Calculated properties

Formula; Symmetry; Functional; Result; experiment
RuPr₆Br₁₀; P1̄, no. 2; r2SCAN+rVV10; "me* (5° from [111̄]) 4.8 m0; me* (9° from [111]) 9.4 m0; effective mass mn* for electrons 20° away from the a axis 30 m0"; -
CsLiN₂H₄; P6₂22, no. 180; r²SCAN; "me* in the ab plane 0.47 m0; electron effective mass along c 0.52 m0"; -
CuYKBr₆; C2, no. 5; r2SCAN+rVV10; "me* along b 8.1 m0; effective mass of electrons in the [101] direction 8.2 m0; me* (3° from [101̄]) 36 m0"; -
CdAgRb₂Br₅; Cmc2₁, no. 36; r2SCAN+rVV10; "electron effective mass along the a axis 0.33 m0; me* along b 0.41 m0; electron effective mass along c 0.44 m0"; -
SnK₂GeBr₆; R3, no. 146; r2SCAN+rVV10; "me* in the ab plane 0.63 m0; electron effective mass along c 0.49 m0"; -
SrGeO3; P21/c; r²SCAN; "effective electron mass at 6° to the ab-plane normal 0.47 m0; electron mass transverse to that direction 0.42 m0"; -
CuSrN; Pnma, no. 62; r²SCAN; "me* along b 0.20 m0; electron effective mass along the a axis 0.35 m0; electron effective mass along c 0.44 m0"; -
NiCeRbSe₃; Cmcm, no. 63; r2SCAN+rVV10; "electron effective mass along c 7.1 m0; electron effective mass along the a axis 16 m0"; -
Na3Bi2PuTe6; C2/m; r2SCAN+rVV10; "electron effective mass at 6° from the normal to the bc plane 9.1 m0; me* along b 15 m0; effective mass of electrons at an angle of 6° to the crystallographic c axis 24 m0"; -
EuCaH₂Cl₂; P4mm, no. 99; r²SCAN; "me* in the ab plane 0.58 m0; electron effective mass along c 1.2 m0"; -
AgCsH₂Cl₄; I222, no. 23; r2SCAN+rVV10; "electron effective mass along the a axis 0.44 m0; electron effective mass along c 0.50 m0; me* along b 0.55 m0"; -
NaHF₂; R3̄m, no. 166; r²SCAN; "me* in the ab plane 0.63 m0; electron effective mass along c 0.63 m0"; -
YSeF; P63/mmc; r²SCAN; "me* in the ab plane 0.55 m0; electron effective mass along c 0.94 m0"; -
HgTl₂SiS₄; I4̄2m, no. 121; r2SCAN+rVV10; "me* in the ab plane 0.99 m0; electron effective mass along c 0.23 m0"; -
Ba3Sr3PuO8; R-3m; r²SCAN; "me* in the ab plane 3.4 m0; electron effective mass along c 1.9 m0"; -
PdTe₂O₅; C2/c, no. 15; r2SCAN+rVV10; "me* along b 1.3 m0; electron effective mass along c 2.9 m0"; -
Bi₂S₃; C2/m, no. 12; r2SCAN+rVV10; "me* along b 0.25 m0; effective mass of electrons at an angle of 24° to the crystallographic c axis 0.29 m0; me* (5° from [101]) 2.2 m0"; Bi2S3 (Pnma): electron mass 0.76 m_e (polycrystal, 3.4e+19 carriers per cm³, 295 K)
Li2Ti3O7; P21/m; r²SCAN; "me* along b 0.98 m0; electron effective mass along c 7.5 m0"; -
ScCuTe₂; R3m, no. 160; r2SCAN+rVV10; "me* in the ab plane 0.51 m0; electron effective mass along c 1.1 m0"; -
RbLuSe₂O₈; P3̄, no. 147; r²SCAN; "me* in the ab plane 0.58 m0; electron effective mass along c 0.68 m0"; -
NbSrSi₂O₇; C2, no. 5; r²SCAN; "effective electron mass at 17° to the ab-plane normal 3.7 m0; me* along b 6.2 m0; effective mass mn* for electrons 17° away from the a axis 16 m0"; -
K2Cr2AsSe6; C2/m; r2SCAN+rVV10; "electron effective mass at 6° from the normal to the bc plane 2.2 m0; me* along b 2.5 m0; effective mass of electrons at an angle of 6° to the crystallographic c axis 4.9 m0"; -
Ra₂AsCl; R3̄m, no. 166; r2SCAN+rVV10; "me* in the ab plane 0.49 m0; electron effective mass along c 0.45 m0"; -
C15H11Br2CuN2O; P-1; r2SCAN+rVV10; "me* (12° from [101]) 2.1 m0; me* (19° from [101̄]) 3.8 m0; electron effective mass at 20° from the normal to the ac plane 20 m0"; -
MoAlLaO₆; P312, no. 149; r²SCAN; "me* in the ab plane 1.3 m0; electron effective mass along c 1.9 m0"; -
CaSiO₃; P2₁/c, no. 14; r²SCAN; "electron effective mass at 27° from the normal to the bc plane 0.46 m0; me* along b 0.47 m0; me* (5° from [101̄]) 0.49 m0"; -
C₅H₅O₄Cl; P1̄, no. 2; r2SCAN+rVV10; "me* (3° from [11̄0]) 7.5 m0; me* (5° from [110]) 17 m0"; -
BiCmTe₃; R3m, no. 160; r2SCAN+rVV10; "me* in the ab plane 0.79 m0; electron effective mass along c 1.3 m0"; -
C₆H₆CuN₈O₄; P2₁/c, no. 14; r2SCAN+rVV10; me* (24° from [101]) 42 m0; -
Li2AgUBr8; P-1; r2SCAN+U; "effective mass of electrons at an angle of 7° to the crystallographic c axis 3.3 m0; electron effective mass at 17° from the normal to the ac plane 22 m0"; -
C9H14O3; P-1; r2SCAN+rVV10; "electron effective mass at 9° from the normal to the bc plane 2.1 m0; me* at 9° from b 11 m0"; -
BaNa₂SiO₄; I4̄2m, no. 121; r²SCAN; "me* in the ab plane 0.43 m0; electron effective mass along c 0.49 m0"; -